Calculated properties

We ran HSE06 on Sr3GaSbO7 (I4mm, #107) and found that its calculated band gap is 3.13 eV.
When a sheet of HfTaS2Se2 (C2/m, #12) (4 layers thick) is calculated with r2SCAN+rVV10+SOC, the calculated band gap is 0.00 eV.
When SrLa2O4 (Pnma, #62) is calculated with HSE06, the calculated band gap is 4.70 eV.
We ran HSE06 on Fe6Ti4O15 (P-1, #2) and found that its calculated band gap is 1.32 eV.
When BiO2 (C2/c) is calculated with LDA, the calculated band gap is 1.25 eV. Experimentally, it has an optical gap of 2.0 eV (monoclinic, powder, UV-Vis diffuse reflectance).
When Li2CuRhF8 (Cmmm, #65) is calculated with HSE06, the calculated band gap is 1.92 eV.
When Sr2VO4 (Pna2_1, #33) is calculated with HSE06, the calculated band gap is 2.73 eV. Experimentally, Sr2VO4 (I4/mmm) has a band gap of 0.2 eV (film, optical conductivity).
When C8H8BrClO (P2_1/c, #14) is calculated with HSE06, the calculated band gap is 4.40 eV.
We ran GW (G0W0 from r2SCAN) on tetragonal beta-Bi2O3 and found that its calculated band gap is 2.93 eV. When it is measured, the band gap is 2.58 eV (β, indirect).
When NaPt2Be2 (I4/mmm, #139) is calculated with LDA, the calculated band gap is 0.00 eV.
We ran PBEsol on PbTi2SnO6 (Amm2, #38) (-0.5% strain applied along the [100] axis) and found that its calculated band gap is 1.18 eV.
We ran r2SCAN on Ba2Pd2Sn (Immm, #71) and found that its calculated band gap is 0.00 eV.
We ran HSE06 on Ca2FePdO6 (P2_1/c, #14) and found that its calculated band gap is 0.42 eV.
When AuBiO2 (P6_3/mmc, #194) is calculated with HSE06, the calculated band gap is 1.48 eV.
When ordered Sn0.5Ge0.5O2 (I-4m2, #119) is calculated with TASK, the calculated band gap is 2.86 eV.
When MgZnIn4Ge2N8 (Pc) is calculated with r2SCANh, the calculated band gap is 1.77 eV.
We ran DD-r2SCANH with spin-orbit coupling on Ag2CdSiSeS3 (Cm, #8) and found that its calculated band gap is 2.21 eV.
We ran HSE06 on the (11-20) surface of CaZrO3 (R3c) (5.6 Å film) and found that its calculated band gap is 4.89 eV.
When Sr2CuO2Se (P4/mmm) is calculated with HSE06, the calculated band gap is 1.85 eV.
When Cu2PS4 (I-42m) is calculated with HSE06, the calculated band gap is 0.00 eV.
When NbMoAs4 (P2/m, #10) (periodic 1/1 multilayer) is calculated with rev-vdW-DF2, the calculated band gap is 0.00 eV.
When ordered Sc3Al0.5Ga0.5O (Fmmm, #69) is calculated with r2SCAN+SOC, the calculated band gap is 0.00 eV.
We ran HISS on PbCdSe2 (P3m1) and found that its calculated band gap is 1.51 eV.
We ran DD-r2SCANH with spin-orbit coupling on AgGaO2 (Pna2_1, #33) and found that its calculated band gap is 2.43 eV. In experiments on it, the band gap is 2.19 eV (powder).